DFT results

According to DFT (r2SCAN), the (01-15) surface of Li3MgZn (R3m) has an E_surf of 0.67 J/m2.
According to r2SCAN+U, MnO3Tb (Pnma) has a VB effective density of states at 300 K of 1.1e+20 per cm³, an energy separation to the next valence band of the same spin of 0.54 eV and an absolute VBM↑–VBM↓ separation of 1.71 eV.
According to DFT (r2SCAN), PbPtNpO6 (P-31c) has a mh (∥ ab) of 3.1 m0 and a mh* (∥ c) of 1.2 m0.
At the DFT (r2SCAN) level, O9P2Ti2 (C2/m) shows an energy above the convex hull of 0.0 meV atom⁻¹, an E_coh per atom of 6.05 eV atom⁻¹ and a volumetric mass density of 3.36 g/cm^3.
According to r2SCAN+U+rVV10, Cl6FePd (C2/c) has a nearest-neighbour Fe–Cl distance of 2.32 Å and a nearest-neighbour Pd–Cl distance of 2.33 Å.
At the DFT (r2SCAN) level, AgAu2Bi (P4/mmm) shows a Vzz at the Ag nucleus of -3.06 ×10²¹ V/m², an EFG asymmetry parameter η at the Ag site of 0.00, a Vzz at the Bi nucleus of 12.7 ×10²¹ V/m², an EFG asymmetry parameter η at the Bi site of 0.00, a magnitude of CQ(Bi) of 130 MHz and a highest Bi NQR frequency of 21.6 MHz.
According to r2SCAN+rVV10, C8H12N2S4 (P21/c) has an energy above the convex hull of 189 meV atom⁻¹, an E_coh per atom of 4.32 eV atom⁻¹ and a volumetric mass density of 1.60 g/cm^3.
According to r2SCAN+U+rVV10, Ba2Br8CrRb (P2/m) has a Vzz at the Rb nucleus of 1.79 ×10²¹ V/m², an EFG asymmetry parameter η at the Rb site of 0.17, a magnitude of CQ(Rb) of 5.77 MHz, a highest Rb NQR frequency of 2.90 MHz, a Vzz at the Ba nucleus of -7.27 ×10²¹ V/m² and an EFG asymmetry parameter η at the Ba site of 0.57.
According to DFT (r2SCAN), AgDyGe (P-62m) (remark: 4f levels left out) has a calculated band-gap energy of 0.00 eV.
At the RS-DDH level, rocksalt NY (Fm-3m) (-1.5% biaxial strain in the (111) plane) shows a calculated smallest valence-to-conduction band gap at the same k-point of 1.175 eV. Experiment gives unstrained NY (Fm-3m) a smallest direct gap of 1.45 eV (powder, optical absorption edge).
According to r2SCAN+rVV10, HgCd4S5 (R3m) (at 300 K) has an ω at 50% κph accumulation of 52 1/cm and an ω at 90% κph accumulation of 117 1/cm.
At the SevenNet-l3i5 (machine-learned potential) level, Cd2InNaS4 (Amm2) shows an atomic volume of 27.2 Å^3/atom.
According to r2SCAN+U, Mn2Ti3O8 (C2/m) has a highest lattice vibrational frequency of 730 1/cm, an ωLO,max at Γ of 722 1/cm, a first moment of the normalized phonon density of states of 365 1/cm, a Debye temperature from the mean phonon frequency of 700 K, a maximum phonon gap width Δω_max of 0 1/cm and an E_ZPE of 67.8 meV atom⁻¹.
At the hybrid DFT (HSE06) level, Cu3NiSc4 (P4/mmm) shows a calculated band-gap energy of 0.00 eV.
According to BEEF-vdW, InLaSnY (F-43m) (on the lattice of CaLaInSn) has a DOS within ~0.2 eV of EF of 0.870 states/eV per atom and a Fermi-surface average of vF of 3.994 10⁵ m/s.
According to PBEsol+D3(BJ), Al2Ga2SSe4Te (Pm) has an atomic volume of 22.1 Å^3/atom.